Calculated properties

crystal & space group & system & lab value & functional & remark & result \\
\hline
Li$_{3}$PdNp$_{2}$S$_{6}$ & C2/m & - & - & DFT (r2SCAN) & - & separation of the two highest valence bands in the VBM spin channel 0.00 eV \\
Mo$_{2}$MnS$_{2}$Se$_{4}$ & P3m1 & - & - & r2SCAN+rVV10 & not the ground state; doubtful: two programs disagree under rVV10 & magnetization M 0.33 μ_B/atom \\
Ca$_{5}$Au$_{5}$Zn$_{2}$ & C2/m & - & - & DFT (r2SCAN) & - & bare plasma frequency ω$_{pl}$ 3.88 eV; r.m.s. Fermi speed 5.34 ×10⁵ m/s; interconnect figure of merit ρλ 19.1 ×10⁻¹⁶ Ω m²; minimum plasma frequency 3.53 eV; plasma frequency along the direction where it is highest 4.05 eV; best-axis ρλ 17.1 ×10⁻¹⁶ Ω m² \\
Ti$_{4}$PdAg & P4/mmm & - & - & DFT (r2SCAN) & - & R at λ = 450 nm 58 %; R at λ = 550 nm 60 %; R at λ = 633 nm 61 %; R at λ = 650 nm 61 % \\
Ca2Ru2O7 & Ima2 & at 300 K & - & DFT (r2SCAN) & - & a-axis lattice thermal conductivity 2.4 W/m-K; lattice thermal conductivity κ$_{l}$ in the b direction 2.0 W/m-K; c-axis lattice thermal conductivity 2.1 W/m-K \\
NbCrN/AlGaAs$_{2}$(001) metal-semiconductor junction & - & - & - & DFT (r2SCAN) & - & interface energy 0.46 J/m2 \\
P63/mmc MoTe2(0001) on P42/nmc HfO2(101) & - & - & - & r2SCAN+rVV10 with HSE06 band edges & - & band offset VBM(MoTe$_{2}$) − VBM(HfO$_{2}$) 2.56 eV; band offset CBM(MoTe$_{2}$) − CBM(HfO$_{2}$) -2.54 eV \\
CaFeNiSi$_{2}$ & C2 & - & - & DFT-LDA & doubtful: it includes the strain energy of another functional's geometry & enthalpy of formation -0.67 eV/atom \\
B$_{2}$PAs & P3m1 & +2.4% biaxial strain in the (0001) plane & - & GW (G₀W₀@PBE) & - & calculated band-gap energy 1.57 eV \\
IrSbS4 & C2/m & - & - & r2SCAN+rVV10 & - & r.m.s. amplitude of vibration of sulfur parallel to the a axis at 298 K 0.090 Å; rms displacement u$_{rms}$ of S along [010] at T = 298 K 0.076 Å; rms displacement of S along c at 298 K 0.079 Å \\
C$_{7}$H$_{6}$N$_{2}$O$_{5}$ & Cc & - & - & r2SCAN+rVV10 & - & hole effective mass along b 11 m_0; m$_{h}$* (2° from a*) 22 m_0 \\
ordered Mg$_{0.75}$Cd$_{0.25}$Sb$_{2}$ & C222 & temperature: 600, bands: hse06, carriers: electrons, doping: 19 & - & strained cells' levels (r2SCAN, without spin-orbit coupling) & - & CBM deformation potential E$_{def}$ 2.1 eV \\
V2TiS4Se2 & P3m1 & - & - & r2SCAN+rVV10 & - & electronic density of states near the Fermi level (within about 0.2 eV) 0.161 states/eV per atom; spin polarization near E$_{F}$ 4.41 %; maximum site-projected spin moment 1.089 μB \\
C$_{7}$H$_{17}$Cl$_{3}$NOTa & P-1 & - & - & r2SCAN+rVV10 & - & 2p-projected electron count per C site in the occupied bands 3.1; VBM-referenced center of mass of the occupied C 2p partial DOS -4.26 eV; 2p-projected electron count per O site in the occupied bands 4.6; VBM-referenced center of mass of the occupied O 2p partial DOS -4.06 eV; 3p-projected electron count per Cl site in the occupied bands 5.4; VBM-referenced center of mass of the occupied Cl 3p partial DOS -2.21 eV \\
Co$_{2}$FeSi & Fm-3m & - & formation enthalpy = -154 kJ/mol (powder, 298 K, high-temperature direct synthesis calorimetry) & OFR2 & - & enthalpy of formation -0.38 eV/atom \\
Ba2H3Cl & P-3m1 & - & - & DFT (r2SCAN) & - & 5p-projected electron count per Ba site in the occupied bands 6.0; VBM-referenced center of mass of the occupied Ba 5p partial DOS -12.69 eV; 1s-projected electron count per H site in the occupied bands 1.6; VBM-referenced center of mass of the occupied H 1s partial DOS -1.96 eV; 3p-projected electron count per Cl site in the occupied bands 5.8; VBM-referenced center of mass of the occupied Cl 3p partial DOS -4.37 eV \\